Ionization energy
- arsenic: 9.79 eV
- sulfur: 10.36 eV
- cobalt: 7.88 eV
- palladium: 8.34 eV